DFT results

Mg3AlSb3 (Pnma) | r2SCAN | calculated minimum vertical band gap in the presence of SOC 0.27 eV
CaSnI (R-3m) | r2SCAN+rVV10 | calculated minimum vertical band gap in the presence of SOC 1.01 eV
SrZn2Sb2 (Pnma) | r2SCAN+rVV10 | calculated minimum vertical band gap in the presence of SOC 0.28 eV [observed: SrZn2Sb2 (P-3m1): band gap 0.27 eV (polycrystal, thermal gap from the Seebeck maximum)]